Simulation summary

Ag2PuCl6 [P42/mnm] | r2SCAN+U | magnitude of the Pu spin magnetic moment with spin-orbit coupling: 3.77 μB | net spin magnetic moment including spin–orbit interaction: 3.85 μB per formula unit
vertical SnS2/MgAl2S4 heterostructure of monolayers | r2SCAN+rVV10 with HSE06 band edges | ΔEc (SnS2 relative to MgAl2S4): -2.00 eV
MgSe2O5 [Pbcn], (001) surface | r²SCAN | surface energy γ: 0.31 J m-2
Ca4InBi [P4/mmm] | r²SCAN | real relative permittivity (n² − k²) at 633 nm: 7.3 | imaginary permittivity ε″ at 633 nm: 9.0
Li8Bi2PdO10 [C2/m], (20-5) surface, ending in Li8Bi2PdO10 over Li8Bi2PdO10, from the bulk band edges | HSE06 | surface IP: 6.28 eV
C18H20Li2O12 [P-1] | HSE06 | theoretical VBM–CBM gap: 2.38 eV
KH3Se2O6 [Pbcn] | r2SCAN+D3 | cell volume per atom: 12.8 A^3/atom
Sc4MgAgAl2 [R-3m] | r²SCAN | main component Vzz of the EFG tensor at Mg: -0.32 ×10²¹ V/m² | Mg quadrupolar asymmetry parameter ηQ: 0.00 | Mg quadrupolar coupling constant CQ (absolute value): 1.56 MHz | highest Mg NQR frequency: 0.467 MHz | main component Vzz of the EFG tensor at Ag: 2.14 ×10²¹ V/m² | Ag quadrupolar asymmetry parameter ηQ: 0.00
ScNiSi/6H-SiC(000-1) interface | r2SCAN with HSE06 band edges (remark: this method failed its lab check) | ΦBn: 1.07 eV | ΦBp: 1.84 eV
Rb2CoF4 [I4/mmm], +1% uniaxial strain along [110] | r²SCAN (remark: doubtful) | elastic strain energy: 0.320 meV/atom
RhSiTe3 [R-3], at 300 K | r2SCAN+rVV10 | lattice component of thermal conductivity (κl): 15 W/mK | isotopically pure κph: 15 W/mK | lattice contribution to the thermal conductivity with 100 nm grains: 6.1 W/mK | lattice component of thermal diffusivity: 10 mm²/s | isochoric volumetric heat capacity: 1.46 MJ/(m³ K) | Cv-weighted anharmonic phonon linewidth as % of frequency: 0.51
B20 rhodium monogermanide | PBEsol (remark: doubtful) | ρ(300 K): 63.6 micro-ohm cm; vs lab value: resistivity = 150 μΩ cm (300 K)